Calculated properties

Within r²SCAN, CoIrAl2 (P4/mmm, No. 123) is found to have a net magnetization of 0.0 Bohr magnetons per atom.
Within r²SCAN, Ir2SnB (P-62m) is found to have a net magnetization of 0.0 Bohr magnetons per atom.
Within HSEsol, a two-dimensional crystal of CrSeI (Pmmn, No. 59) (3 layers) is found to have a net magnetization of 1.0 Bohr magnetons per atom.
MgNiF4 (I41md) was studied in r²SCAN+U, where its net magnetization equals 0.0 Bohr magnetons per atom.
Sc2Co5GaB2 (P4/mbm, No. 127) was studied in r²SCAN, where its net magnetization equals 0.0 Bohr magnetons per atom.
Within r²SCAN+U, Tl2NpI4Br2 (C2/m, No. 12) is found to have a net magnetization of 0.0 Bohr magnetons per atom.
Sc3CoAu2 (P4/mmm, No. 123) was studied in vdW-DF-C09, where its net magnetization equals 0.1 Bohr magnetons per atom.
tetrataenite (NiFe) (-1.5% uniaxial strain along [100]) was studied in LDA (remark: not the ground state), where its net magnetization equals 0.0 Bohr magnetons per atom. When unstrained NiFe (alloy, Fm-3m) is measured, the saturation moment per atom is 1.64 μB (magnetic induction).
MgMoO4 (magnesium molybdate) (Pna21, No. 33) was studied in r²SCAN+U, where its net magnetization equals 0.0 Bohr magnetons per atom.
Within r²SCAN, V2RuGe (F-43m) is found to have a net magnetization of 0.5 Bohr magnetons per atom.
Rb2LiPuBr5 (Cmc21, No. 36) was studied in r²SCAN+U, where its net magnetization equals 0.7 Bohr magnetons per atom.
Within r²SCAN+U, In3VF6 (Pnnm, No. 58) is found to have a net magnetization of 0.2 Bohr magnetons per atom.
Within r²SCAN, Mn7Pd9 (I4/mmm, No. 139) is found to have a net magnetization of 0.3 Bohr magnetons per atom.
Within r²SCAN, LuFe5P3 (Pnma, No. 62) is found to have a net magnetization of 0.0 Bohr magnetons per atom.
NiPd6Sb (C2/m) was studied in r²SCAN, where its net magnetization equals 0.2 Bohr magnetons per atom.
Within vdW-DF, a (100)-cut slab of TiAu (about 14 Å thick, with Ag for the outermost Au) is found to have a net magnetization of 0.4 Bohr magnetons per atom.
Ba2AlZrS5 (Cmc21, No. 36) was studied in r²SCAN+rVV10, where its net magnetization equals 0.0 Bohr magnetons per atom.
Within r²SCAN, RbNaPuO3 (P21/m, No. 11) is found to have a net magnetization of 0.0 Bohr magnetons per atom.
Within r²SCAN+U+rVV10, Bi3NiO6 (P1) (remark: the magnetic order is undecided) is found to have a net magnetization of 0.1 Bohr magnetons per atom.
inverse Heusler Mn2CoGe (F-43m, No. 216) was studied in vdW-DF-cx, where its net magnetization equals 0.8 Bohr magnetons per atom. Experimentally, it has a saturation moment per atom of 0.7475 μB (polycrystal, 5 K, SQUID).
Within r²SCAN, CaAl (Pnma, No. 62) is found to have a net magnetization of 0.0 Bohr magnetons per atom.
Within HSEsol, ordered Ge0.25Si0.75C (Pmn21, No. 31) is found to have a net magnetization of 0.0 Bohr magnetons per atom.
Within r²SCAN, Ba2HgTe3 (Pnma) is found to have a net magnetization of 0.0 Bohr magnetons per atom.
La2BeGeO6 (Fm-3m, No. 225) was studied in HSE06, where its net magnetization equals 0.0 Bohr magnetons per atom.